BCMoRe (P3m1, trigonal) by r²SCAN -> volume 10.5 Å^3/atom
BaLiSn₃ (Cmcm, orthorhombic) by r²SCAN -> volume 29.0 Å^3/atom
BaCoH₇ (Imm2, orthorhombic) by r²SCAN -> volume 10.5 Å^3/atom
ordered AlAs₀.₅Sb₀.₅ (P4̄m2, tetragonal), +0.75% biaxial strain in the (001) plane by GGA-PBEsol -> volume 26.1 Å^3/atom
O₅TeTh (Immm, orthorhombic) by r²SCAN -> volume 14.9 Å^3/atom
In4As3Sb (I-42m) by PET-OMAD-S (machine-learned potential) -> volume 29.7 Å^3/atom
Lu₂O₅RbSc (C2/m, monoclinic) by r2SCAN+rVV10 -> volume 15.3 Å^3/atom
BCa₂Pd₃ (R3̄m, rhombohedral) by r²SCAN -> volume 16.6 Å^3/atom
ordered Hf₀.₅Zr₀.₅C (P4/mmm, tetragonal) by PET-OMAD-S (machine-learned potential) -> volume 12.5 Å^3/atom
MgMn₂P₂ (P4̄m2, tetragonal) by r2SCAN+rVV10 -> volume 19.3 Å^3/atom
KTe₄ (R3̄, rhombohedral) by r2SCAN+rVV10 -> volume 39.5 Å^3/atom
AsGa, at 1.5 GPa by GFN1-xTB (tight binding) -> volume 23.4 Å^3/atom [experiment: AsGa (F-43m) at ambient pressure: volume = 22.59 Å³/atom (diffraction)]
antifluorite Be₂C by r²SCAN -> volume 6.8 Å^3/atom [experiment: volume = 6.77 Å³/atom (diffraction)]
rocksalt CaSe (Fm3̄m, cubic), +1.5% uniaxial strain along [001] by GGA-PBEsol -> volume 25.5 Å^3/atom
K6Po2Te (I4/mmm) by r2SCAN+rVV10 -> volume 46.5 Å^3/atom
C₂TiW (P6̄m2, hexagonal) by r²SCAN -> volume 11.9 Å^3/atom
zinc-blende InAs (F-43m) by PBE+D3(BJ) -> volume 28.9 Å^3/atom [experiment: volume = 27.79 Å³/atom (diffraction)]
Fe₂MnSb (Fm3̄m, cubic) by r²SCAN -> volume 13.9 Å^3/atom
Mo₄O₆Sn (P4/mbm, tetragonal) by r²SCAN -> volume 11.9 Å^3/atom
PrRbSe₂ (R3̄m, rhombohedral) by GGA-PBE -> volume 33.9 Å^3/atom [experiment: volume = 32.34 Å³/atom (153 K, diffraction)]
Ag₁₂Al₂Cd₃Mg₃ (R3̄m, rhombohedral) by r²SCAN -> volume 17.6 Å^3/atom
AsMg (F4̄3m, cubic) by r2SCAN+rVV10 -> volume 27.2 Å^3/atom
Al₂O₆PbZr (P4/mmm, tetragonal) by SevenNet-0 (machine-learned potential) -> volume 10.5 Å^3/atom
double perovskite Ba₂MgMoO₆ by r2SCAN+rVV10 -> volume 13.1 Å^3/atom